First-principles data

We ran r2SCAN+rVV10 on NiGa2Sb3 in P3m1 and found that its atomic volume is 24.6 A^3/atom.
We ran PET-OMAD-S (machine-learned potential) on LaPd2As2 in Fmmm and found that its atomic volume is 19.1 A^3/atom.
We ran HSE06 on MoNiAl2 in Fm-3m (+3% biaxial strain in the (001) plane) and found that its atomic volume is 13.8 A^3/atom.
When GaCr in Pnma is calculated with r2SCAN, the atomic volume is 14.6 A^3/atom. Experiment gives GaCr (R-3m) a volume of 13.78 Å³/atom (diffraction).
We ran r2SCAN on Ga<sub>6</sub>FeLa in P4/mmm and found that its atomic volume is 18.5 A^3/atom.
When SrBO<sub>3</sub> in P1 is calculated with SCAN+rVV10, the atomic volume is 13.4 A^3/atom.
When MgFe4Al in F-43m is calculated with r2SCAN, the atomic volume is 13.7 A^3/atom.
When Al<sub>4</sub>NiRh<sub>5</sub> in P4/mmm is calculated with PBEsol, the atomic volume is 13.0 A^3/atom.
We ran SevenNet-l3i5 (machine-learned potential) on ordered Hf<sub>0.5</sub>Ti<sub>0.5</sub>Br<sub>3</sub> in Fm-3m (remark: not the ground state) and found that its atomic volume is 36.3 A^3/atom.
We ran r2SCAN+rVV10 on CaSb4O4(SO4)2(OH)2·2H2O in C2/c and found that its atomic volume is 11.8 A^3/atom. When it is measured, the volume is 12.06 Å³/atom (diffraction).
When InRhDy in P-62m is calculated with r2SCAN, the atomic volume is 20.9 A^3/atom. As measured, it has a volume of 20.84 Å³/atom (diffraction).
We ran r2SCAN on CrZn<sub>4</sub>Se<sub>5</sub> in Cm and found that its atomic volume is 23.1 A^3/atom.
We ran PET-OMAD-S (machine-learned potential) on PdAuZn in I4mm (+1.5% biaxial strain in the (001) plane) and found that its atomic volume is 14.9 A^3/atom.
We ran AM05 on Ta<sub>2</sub>CN in P3m1 and found that its atomic volume is 13.2 A^3/atom.
We ran r2SCAN on Pb<sub>3</sub>NbZr<sub>8</sub>C<sub>6</sub> in P6<sub>3</sub>/mcm and found that its atomic volume is 16.5 A^3/atom.
We ran PET-OMat-S (machine-learned potential) on ordered Mg<sub>0.4</sub>Cd<sub>0.6</sub>S in R3m (at 2 GPa) and found that its atomic volume is 24.1 A^3/atom.
We ran MACE-MPA-0 (machine-learned potential) on TlNa<sub>2</sub>PSe<sub>4</sub> in I-42m and found that its atomic volume is 30.1 A^3/atom.
When Ruddlesden–Popper Sr3V2O7 in I4/mmm is calculated with r2SCAN, the atomic volume is 12.4 A^3/atom.
When CoTa in P4/nmm is calculated with r2SCAN, the atomic volume is 14.6 A^3/atom.
When USb in P63/mmc (started as wurtzite) is calculated with HSE06, the atomic volume is 40.1 A^3/atom. Experimentally, USb (Fm-3m) has a volume of 29.66 Å³/atom (diffraction).
When PtIr<sub>3</sub> in P4/mmm is calculated with PBEsol, the atomic volume is 14.3 A^3/atom.
When Cd<sub>3</sub>Ni<sub>2</sub>Zr in P6/mmm is calculated with LDA, the atomic volume is 16.9 A^3/atom.
We ran r2SCAN on YCaPS in R3m and found that its atomic volume is 23.4 A^3/atom.
We ran r2SCAN on AuCuPd<sub>2</sub> in R3m and found that its atomic volume is 14.9 A^3/atom.
We ran r2SCAN+rVV10 on Tl<sub>4</sub>Rb<sub>2</sub>O<sub>7</sub> in P-31m and found that its atomic volume is 16.9 A^3/atom.
When ZnCo<sub>2</sub> in P-3m1 is calculated with r2SCAN, the atomic volume is 11.5 A^3/atom.
We ran r2SCAN+rVV10 on EuCeTe<sub>4</sub> in P4mm and found that its atomic volume is 30.9 A^3/atom.
When InKCl<sub>2</sub> in R-3m is calculated with LDA (remark: doubtful: it relaxed to a cell whose proportions differ from the given one's by over 8%), the atomic volume is 32.6 A^3/atom.
When Ni<sub>6</sub>MnGe in Fm-3m is calculated with r2SCAN, the atomic volume is 11.1 A^3/atom.
When HfAl<sub>2</sub>O<sub>5</sub> in Cmcm is calculated with r2SCAN, the atomic volume is 11.0 A^3/atom.
When HgAgCs<sub>2</sub>F<sub>6</sub> in I4/mmm is calculated with r2SCAN, the atomic volume is 18.9 A^3/atom.
We ran r2SCAN on BiI3-type arsenic triiodide and found that its atomic volume is 42.7 A^3/atom. In the lab, it shows a volume of 40.19 Å³/atom (diffraction).